First-principles data

DFT-r2SCAN predicts that beta-LiAl (+2% uniaxial strain along [110]) has a volume per atom of 16.2 Å³ per atom.

DFT-r2SCAN predicts that O6 Ta1 Ti1 Y1 in Pc has a modulus of elasticity in shear of 85 GPa and a Young modulus of 219 GPa.

DFT-HSE06 predicts that Sr in Fm-3m (no spin) has a formation energy per atom of 0.00 eV atom⁻¹.

DFT-r2SCAN predicts that PdSn3 in Cmce (no spin) has a calculated density of 8.26 g/cm^3, an energy of cohesion of 3.62 eV atom⁻¹ and a density of states at the Fermi level of 0.371 per eV per atom.

DFT-r2SCAN predicts that H4 Hf1 Ni3 in R3m has a formation energy per atom of -0.22 eV atom⁻¹.

HSE06@PBE gives the (100) facet of matlockite-type SrFBr in P4/nmm (4.2 Å film) a calculated band-gap energy of 5.93 eV.

GW (G0W0 from r2SCAN) gives As1 Li1 in P2_1/c a calculated band-gap energy of 1.20 eV.

DFT-PBE gives Ba2 Ce4 Rh11 in R-3m (no spin) a formation energy per atom of -0.51 eV atom⁻¹.

DFT-HSE06 gives Rb2 Te5 in C2/m a calculated Eg^dir of 1.09 eV and a calculated electronic band gap Eg with SOC included of 0.75 eV.

DFT-PBE gives beta-Li3N in P63/mmc a reciprocal of the direction-averaged inverse hole effective mass of 1.102 m0.

rev-vdW-DF2 predicts that Ba2 Li1 Pt3 in R-3m has a formation energy per atom of -0.73 eV atom⁻¹.

DFT-PBEsol gives Al3 In1 N4 in Cm (+1% uniaxial strain along [001]) (remark: doubtful) a reciprocal of the direction-averaged inverse hole effective mass of 0.764 m0.

DFT-HSE06 gives RhAsTe in P213 a calculated Eg^dir of 1.38 eV.

DFT (LDA) gives Cd1 S3 Zn2 in Cmc2_1 an electron band mass of 0.14 m0.

DFT (LDA) predicts that beta-PbO2 in P42/mnm has a volume per atom of 13.8 Å³ per atom. In experiments on it, the volume is 13.88 Å³/atom (diffraction).

optB88-vdW predicts that Ag1 Al1 in P-6m2 (remark: without LO-TO splitting) has an ω_max(Γ) of 234 cm⁻¹.

DFT-r2SCAN gives Ca2 Hg1 in Pnma a calculated density of 4.98 g/cm^3, an energy above the lowest-energy combination of other phases of -13 meV per atom, an energy of cohesion of 1.99 eV atom⁻¹ and a density of states at the Fermi level of 0.81 per eV per atom.

GW (G0W0 from r2SCAN) gives MgSb2O6 in P42/mnm (start: r²SCAN) a calculated band-gap energy of 3.95 eV. Experimentally, it has an optical gap of 4.3 eV (powder, optical).

DFT-PBEsol predicts that Pt3Pd3GeSi2 in P-62m (+2.4% biaxial strain in the (0001) plane) has a density of states N(E) averaged over approximately EF ± 0.2 eV of 0.183 states/eV per atom.

r2SCAN+U predicts that Cr2 In2 O7 in I-4 has a calculated density of 6.21 g/cm^3 and an energy above the lowest-energy combination of other phases of 82 meV per atom.

DFT-PBEsol predicts that Cr1 O6 Rb3 Sc2 in R-3m has a calculated density of 4.97 g/cm^3.

DFT-PBEsol predicts that Cu2 Mg1 S2 in I4/mmm has a volume per atom of 15.2 Å³ per atom.

r2SCAN+rVV10 predicts that MgAu6Sb in P4/mmm has a formation energy per atom of -0.15 eV atom⁻¹.

r2SCAN gives GaP with 10% InP, doped with 10^19.1 cm⁻³ Be, grown at 1000 °C with anion share 0.45 (remark: in holes, at the solubility limit) a log10 of the doping limit in cm⁻³ of 20.17.